compound  symmetry  theory  remark  result  expt.
AmBO3  Pnma  DFT-r2SCAN  -  energy above the convex hull 22 meV/atom; cohesive energy (E_coh) 6.42 eV atom⁻¹; density 8.63 g/cc; formation energy per atom including spin-orbit coupling -3.033 eV atom⁻¹  -
orthorhombic Cs2RbSrBr5  Immm  r²SCAN+rVV10  -  energy above the convex hull 87 meV/atom; cohesive energy (E_coh) 3.40 eV atom⁻¹; density 3.46 g/cc  -
monoclinic CaAg2GaF8  P2/m  DFT-r2SCAN  -  energy above the convex hull 55 meV/atom; cohesive energy (E_coh) 3.99 eV atom⁻¹; density 4.58 g/cc  -
C6H8ClNO2  P21/c  r²SCAN+rVV10  -  energy above the convex hull 212 meV/atom; cohesive energy (E_coh) 4.64 eV atom⁻¹; density 1.55 g/cc  -
TiNbO4  C2/m  r²SCAN+U  -  energy above the convex hull 0.0 meV/atom; density 4.31 g/cc  -
triclinic V3O5F  P-1  r²SCAN+U  -  energy above the convex hull 0.0 meV/atom; density 4.52 g/cc  -
tetragonal FeVAsO6  P4_2nm  r²SCAN+U  -  energy above the convex hull 4 meV/atom; density 5.26 g/cc  -
trigonal Rb3I2Br  P-3m1  r²SCAN+rVV10  -  energy above the convex hull 5 meV/atom; cohesive energy (E_coh) 2.94 eV atom⁻¹; density 3.58 g/cc; formation energy per atom including spin-orbit coupling -1.787 eV atom⁻¹  -
triclinic C36H30As2N2O4Pd  P-1  r²SCAN+rVV10  -  energy above the convex hull 294 meV/atom; cohesive energy (E_coh) 5.06 eV atom⁻¹; density 1.74 g/cc  -
CsSb2F11  P21/c  DFT-r2SCAN  -  energy above the convex hull 0.0 meV/atom; cohesive energy (E_coh) 3.75 eV atom⁻¹; density 4.06 g/cc; formation energy per atom including spin-orbit coupling -2.636 eV atom⁻¹  -
rhombohedral Bi2GeTe4  R-3m  r²SCAN+rVV10  -  energy above the convex hull 22 meV/atom; cohesive energy (E_coh) 2.93 eV atom⁻¹; density 7.31 g/cc; formation energy per atom including spin-orbit coupling -0.139 eV atom⁻¹  density 7.54 g/cm³ (hexagonal), formation enthalpy -149.8 kJ/mol (powder, 298 K, EMF of concentration cells)
monoclinic (H3O)Sc(H5O2)F5·2H2O  Pc  r²SCAN+rVV10  -  energy above the convex hull 0.0 meV/atom; cohesive energy (E_coh) 3.97 eV atom⁻¹; density 1.89 g/cc  -
monoclinic K4AcNp3O12  C2/m  r²SCAN+U  -  energy above the convex hull 35 meV/atom; density 6.45 g/cc  -
monoclinic Fr3AgF6  C2/m  DFT-r2SCAN  -  energy above the convex hull 0.0 meV/atom; density 6.32 g/cc; formation energy per atom including spin-orbit coupling -2.278 eV atom⁻¹  -
Tl2PbHgO2  P21/m  r²SCAN+rVV10  -  energy above the convex hull 48 meV/atom; cohesive energy (E_coh) 3.09 eV atom⁻¹; density 9.88 g/cc; formation energy per atom including spin-orbit coupling -0.632 eV atom⁻¹  -
tetragonal CaMgSe2  P4/mmm  DFT-r2SCAN  -  energy above the convex hull 71 meV/atom; cohesive energy (E_coh) 4.04 eV atom⁻¹; density 3.92 g/cc  -
palmierite (K2Pb(SO4)2)  -  DFT-r2SCAN  -  energy above the convex hull 0.0 meV/atom; cohesive energy (E_coh) 4.40 eV atom⁻¹; density 4.37 g/cc; formation energy per atom including spin-orbit coupling -1.824 eV atom⁻¹  density 4.33 g/cm³ (palmierite, specific gravity)
monoclinic GeOF2  P2_1  r²SCAN+rVV10  -  energy above the convex hull 57 meV/atom; cohesive energy (E_coh) 4.44 eV atom⁻¹; density 3.93 g/cc  -
hexagonal GdTa7O19  P-6c2  DFT-r2SCAN  -  energy above the convex hull 0.0 meV/atom; cohesive energy (E_coh) 7.41 eV atom⁻¹; density 8.60 g/cc; formation energy per atom including spin-orbit coupling -3.191 eV atom⁻¹  -
monoclinic KTlCdTe2  C2/m  r²SCAN+rVV10  -  energy above the convex hull 34 meV/atom; cohesive energy (E_coh) 2.61 eV atom⁻¹; density 5.59 g/cc; formation energy per atom including spin-orbit coupling -0.663 eV atom⁻¹  -
tetragonal K2InCl4F  P4/mmm  r²SCAN+rVV10  -  energy above the convex hull 0.0 meV/atom; cohesive energy (E_coh) 3.49 eV atom⁻¹; density 2.73 g/cc  -
rhombohedral La3MoO6  R-3  r²SCAN+U  -  energy above the convex hull 45 meV/atom; density 6.12 g/cc  -
tetragonal PrCrO4  I4_1/amd  r²SCAN+U  4f levels left out  energy above the convex hull 1 meV/atom; density 4.86 g/cc; net moment of the non-4f electrons 0.00 μB per formula unit  -
monoclinic KPb2NpBr8  P2/m  r²SCAN+U  -  energy above the convex hull 42 meV/atom; density 4.83 g/cc  -